DFT results

DFT-PBEsol run on MoNbSi (P3m1) finished: directionally averaged resistivity–mean free path product = 8.237 10⁻¹⁶ Ω m², in-plane ρλ product = 8.288 10⁻¹⁶ Ω m², ρ_0 × λ (∥ c) = 8.136 10⁻¹⁶ Ω m², Poisson's ratio from the Hill-averaged bulk and shear moduli = 0.385, longitudinal wave velocity of the polycrystalline aggregate = 5.698 km s⁻¹, polycrystalline transverse sound velocity = 2.467 km s⁻¹
DFT (r2SCAN) run on hcp yttrium finished: directionally averaged resistivity–mean free path product = 10.82 10⁻¹⁶ Ω m², in-plane ρλ product = 16.56 10⁻¹⁶ Ω m², ρ_0 × λ (∥ c) = 6.389 10⁻¹⁶ Ω m², Poisson's ratio from the Hill-averaged bulk and shear moduli = 0.243, longitudinal wave velocity of the polycrystalline aggregate = 4.098 km s⁻¹, polycrystalline transverse sound velocity = 2.388 km s⁻¹ [experiment: Poisson's ratio = 0.265 (hcp, production-grade metal), longitudinal speed of sound = 4.38 km/s, transverse speed of sound = 2420 m/s, or 2.42 km/s (α)]
DFT (r2SCAN) run on hcp Li (P63/mmc) finished: directionally averaged resistivity–mean free path product = 9.769 10⁻¹⁶ Ω m², in-plane ρλ product = 9.609 10⁻¹⁶ Ω m², ρ_0 × λ (∥ c) = 10.11 10⁻¹⁶ Ω m², Poisson's ratio from the Hill-averaged bulk and shear moduli = 0.316, longitudinal wave velocity of the polycrystalline aggregate = 6.072 km s⁻¹, polycrystalline transverse sound velocity = 3.150 km s⁻¹ [experiment: Li (Im-3m): Poisson's ratio = 0.381 (acoustic pulse-echo); Li (phase not stated): longitudinal speed of sound = 6030 m/s (83 K), transverse speed of sound = 2820 m/s (83 K)]
DFT (r2SCAN) run on Mo2AsP (P-6m2) finished: directionally averaged resistivity–mean free path product = 11.60 10⁻¹⁶ Ω m², in-plane ρλ product = 13.28 10⁻¹⁶ Ω m², ρ_0 × λ (∥ c) = 9.248 10⁻¹⁶ Ω m², Poisson's ratio from the Hill-averaged bulk and shear moduli = 0.245, longitudinal wave velocity of the polycrystalline aggregate = 6.892 km s⁻¹, polycrystalline transverse sound velocity = 4.003 km s⁻¹
DFT (r2SCAN) run on TiRhAl2 (P3m1) finished: directionally averaged resistivity–mean free path product = 10.04 10⁻¹⁶ Ω m², in-plane ρλ product = 8.862 10⁻¹⁶ Ω m², ρ_0 × λ (∥ c) = 13.65 10⁻¹⁶ Ω m², Poisson's ratio from the Hill-averaged bulk and shear moduli = 0.292, longitudinal wave velocity of the polycrystalline aggregate = 6.138 km s⁻¹, polycrystalline transverse sound velocity = 3.325 km s⁻¹
DFT-PBEsol run on MoSiC2 (P-4m2) finished: directionally averaged resistivity–mean free path product = 7.974 10⁻¹⁶ Ω m², in-plane ρλ product = 7.481 10⁻¹⁶ Ω m², ρ_0 × λ (∥ c) = 9.186 10⁻¹⁶ Ω m², Poisson's ratio from the Hill-averaged bulk and shear moduli = 0.362, longitudinal wave velocity of the polycrystalline aggregate = 7.592 km s⁻¹, polycrystalline transverse sound velocity = 3.526 km s⁻¹
DFT-PBEsol run on ZrWC2 (P-6m2) finished: directionally averaged resistivity–mean free path product = 24.77 10⁻¹⁶ Ω m², in-plane ρλ product = 36.33 10⁻¹⁶ Ω m², ρ_0 × λ (∥ c) = 15.14 10⁻¹⁶ Ω m², Poisson's ratio from the Hill-averaged bulk and shear moduli = 0.281, longitudinal wave velocity of the polycrystalline aggregate = 6.846 km s⁻¹, polycrystalline transverse sound velocity = 3.780 km s⁻¹
DFT-PBEsol run on VNbCS (R3m) finished: directionally averaged resistivity–mean free path product = 12.22 10⁻¹⁶ Ω m², in-plane ρλ product = 9.535 10⁻¹⁶ Ω m², ρ_0 × λ (∥ c) = 27.92 10⁻¹⁶ Ω m², Poisson's ratio from the Hill-averaged bulk and shear moduli = 0.278, longitudinal wave velocity of the polycrystalline aggregate = 7.417 km s⁻¹, polycrystalline transverse sound velocity = 4.116 km s⁻¹
DFT-PBEsol run on WVN2 (P-6m2) finished: directionally averaged resistivity–mean free path product = 8.056 10⁻¹⁶ Ω m², in-plane ρλ product = 8.614 10⁻¹⁶ Ω m², ρ_0 × λ (∥ c) = 7.133 10⁻¹⁶ Ω m², Poisson's ratio from the Hill-averaged bulk and shear moduli = 0.233, longitudinal wave velocity of the polycrystalline aggregate = 7.714 km s⁻¹, polycrystalline transverse sound velocity = 4.549 km s⁻¹
DFT-PBEsol run on TiInN2 (P4/mmm), SL with (m, n) = (1, 1) finished: directionally averaged resistivity–mean free path product = 10.72 10⁻¹⁶ Ω m², in-plane ρλ product = 9.798 10⁻¹⁶ Ω m², ρ_0 × λ (∥ c) = 13.21 10⁻¹⁶ Ω m², Poisson's ratio from the Hill-averaged bulk and shear moduli = 0.288, longitudinal wave velocity of the polycrystalline aggregate = 7.075 km s⁻¹, polycrystalline transverse sound velocity = 3.859 km s⁻¹
DFT (r2SCAN) run on ZrWN (P3m1) finished: directionally averaged resistivity–mean free path product = 13.14 10⁻¹⁶ Ω m², in-plane ρλ product = 13.63 10⁻¹⁶ Ω m², ρ_0 × λ (∥ c) = 12.27 10⁻¹⁶ Ω m², Poisson's ratio from the Hill-averaged bulk and shear moduli = 0.286, longitudinal wave velocity of the polycrystalline aggregate = 5.963 km s⁻¹, polycrystalline transverse sound velocity = 3.263 km s⁻¹
DFT (r2SCAN) run on TiMoN (P3m1) finished: directionally averaged resistivity–mean free path product = 10.93 10⁻¹⁶ Ω m², in-plane ρλ product = 11.39 10⁻¹⁶ Ω m², ρ_0 × λ (∥ c) = 10.10 10⁻¹⁶ Ω m², Poisson's ratio from the Hill-averaged bulk and shear moduli = 0.276, longitudinal wave velocity of the polycrystalline aggregate = 7.649 km s⁻¹, polycrystalline transverse sound velocity = 4.257 km s⁻¹
DFT-PBEsol run on NiSe (nickel(II) selenide) (P63/mmc), keeping the NiS lattice finished: directionally averaged resistivity–mean free path product = 8.587 10⁻¹⁶ Ω m², in-plane ρλ product = 11.83 10⁻¹⁶ Ω m², ρ_0 × λ (∥ c) = 5.546 10⁻¹⁶ Ω m², Poisson's ratio from the Hill-averaged bulk and shear moduli = 0.425, longitudinal wave velocity of the polycrystalline aggregate = 5.934 km s⁻¹, polycrystalline transverse sound velocity = 2.147 km s⁻¹
DFT-PBEsol run on AgLa (Pm-3m) finished: directionally averaged resistivity–mean free path product = 10.07 10⁻¹⁶ Ω m²
DFT-PBEsol run on AlWCAs (P3m1) finished: directionally averaged resistivity–mean free path product = 8.296 10⁻¹⁶ Ω m², in-plane ρλ product = 12.84 10⁻¹⁶ Ω m², ρ_0 × λ (∥ c) = 4.859 10⁻¹⁶ Ω m², Poisson's ratio from the Hill-averaged bulk and shear moduli = 0.366, longitudinal wave velocity of the polycrystalline aggregate = 5.111 km s⁻¹, polycrystalline transverse sound velocity = 2.349 km s⁻¹
DFT-PBEsol run on HfTaC2 (P-3m1) finished: directionally averaged resistivity–mean free path product = 12.68 10⁻¹⁶ Ω m², in-plane ρλ product = 12.32 10⁻¹⁶ Ω m², ρ_0 × λ (∥ c) = 13.47 10⁻¹⁶ Ω m², Poisson's ratio from the Hill-averaged bulk and shear moduli = 0.241, longitudinal wave velocity of the polycrystalline aggregate = 6.116 km s⁻¹, polycrystalline transverse sound velocity = 3.574 km s⁻¹
DFT-PBEsol run on Ru2RhAg (P3m1) finished: directionally averaged resistivity–mean free path product = 5.885 10⁻¹⁶ Ω m², in-plane ρλ product = 4.785 10⁻¹⁶ Ω m², ρ_0 × λ (∥ c) = 10.90 10⁻¹⁶ Ω m², Poisson's ratio from the Hill-averaged bulk and shear moduli = 0.311, longitudinal wave velocity of the polycrystalline aggregate = 5.621 km s⁻¹, polycrystalline transverse sound velocity = 2.945 km s⁻¹
DFT (r2SCAN) run on TiWC (P3m1) finished: directionally averaged resistivity–mean free path product = 52.35 10⁻¹⁶ Ω m², in-plane ρλ product = 56.20 10⁻¹⁶ Ω m², ρ_0 × λ (∥ c) = 46.05 10⁻¹⁶ Ω m², Poisson's ratio from the Hill-averaged bulk and shear moduli = 0.279, longitudinal wave velocity of the polycrystalline aggregate = 6.351 km s⁻¹, polycrystalline transverse sound velocity = 3.516 km s⁻¹
DFT-PBEsol run on PdAuInSb (P3m1) finished: directionally averaged resistivity–mean free path product = 13.27 10⁻¹⁶ Ω m², in-plane ρλ product = 12.24 10⁻¹⁶ Ω m², ρ_0 × λ (∥ c) = 15.95 10⁻¹⁶ Ω m², Poisson's ratio from the Hill-averaged bulk and shear moduli = 0.374, longitudinal wave velocity of the polycrystalline aggregate = 3.719 km s⁻¹, polycrystalline transverse sound velocity = 1.668 km s⁻¹
DFT-PBEsol run on VMoC (P3m1) finished: directionally averaged resistivity–mean free path product = 9.541 10⁻¹⁶ Ω m², in-plane ρλ product = 10.48 10⁻¹⁶ Ω m², ρ_0 × λ (∥ c) = 8.093 10⁻¹⁶ Ω m², Poisson's ratio from the Hill-averaged bulk and shear moduli = 0.253, longitudinal wave velocity of the polycrystalline aggregate = 7.793 km s⁻¹, polycrystalline transverse sound velocity = 4.480 km s⁻¹
DFT-PBEsol run on LiAuGe (P63/mmc) finished: directionally averaged resistivity–mean free path product = 11.82 10⁻¹⁶ Ω m², in-plane ρλ product = 13.85 10⁻¹⁶ Ω m², ρ_0 × λ (∥ c) = 9.146 10⁻¹⁶ Ω m², Poisson's ratio from the Hill-averaged bulk and shear moduli = 0.364, longitudinal wave velocity of the polycrystalline aggregate = 3.419 km s⁻¹, polycrystalline transverse sound velocity = 1.580 km s⁻¹
DFT (r2SCAN) run on TiTaRhAl (P4mm) finished: directionally averaged resistivity–mean free path product = 14.62 10⁻¹⁶ Ω m², in-plane ρλ product = 12.48 10⁻¹⁶ Ω m², Poisson's ratio from the Hill-averaged bulk and shear moduli = 0.282, longitudinal wave velocity of the polycrystalline aggregate = 5.475 km s⁻¹, polycrystalline transverse sound velocity = 3.015 km s⁻¹, Debye temperature Θ_D from the average sound velocity = 398.9 K
DFT-PBEsol run on InAuPdSn (P3m1) finished: directionally averaged resistivity–mean free path product = 9.465 10⁻¹⁶ Ω m², in-plane ρλ product = 8.174 10⁻¹⁶ Ω m², ρ_0 × λ (∥ c) = 13.84 10⁻¹⁶ Ω m², Poisson's ratio from the Hill-averaged bulk and shear moduli = 0.399